DFT results

Within PET-MAD, harmonic, on a structure that the potential relaxed and DFT didn't, K3YF6 in P21/c (remark: without LO-TO splitting) is found to have a highest-frequency Γ mode without LO–TO splitting of 465 cm-1.

Within r2SCAN, Al2B3N5 in R3m (-1.5% biaxial strain in the (0001) plane) (remark: without LO-TO splitting) is found to have a highest-frequency Γ mode without LO–TO splitting of 1236 cm-1.

Within PET-OMat-S (machine-learned potential), C$_{5}$Ge$_{4}$Si$_{3}$ in P3m1, no. 156 (remark: without LO-TO splitting) is found to have a highest-frequency Γ mode without LO–TO splitting of 1027 cm-1.

Within r2SCAN, Li$_{2}$B$_{2}$S$_{5}$ in Cmcm, no. 63 (remark: without LO-TO splitting) is found to have a highest-frequency Γ mode without LO–TO splitting of 972 cm-1.

Within PET-OMAD-S (machine-learned potential), InScLa in P4/nmm, no. 129 (remark: without LO-TO splitting) is found to have a highest-frequency Γ mode without LO–TO splitting of 198 cm-1.

WVNbTi in F$\bar{4}$3m, no. 216 (at a pressure of 1.5 GPa) was studied in r2SCAN (remark: without LO-TO splitting), where its highest-frequency Γ mode without LO–TO splitting equals 240 cm-1.

Within HISS, BaO$_{2}$ in Immm, no. 71 (remark: without LO-TO splitting) is found to have a highest-frequency Γ mode without LO–TO splitting of 990 cm-1. When BaO2 (I4/mmm) is measured, the highest zone-centre phonon is 843 cm⁻¹ (powder, Raman).

gupeiite (Fe$_{3}$Si) was studied in HISS (remark: doubtful; without LO-TO splitting), where its highest-frequency Γ mode without LO–TO splitting equals 313 cm-1.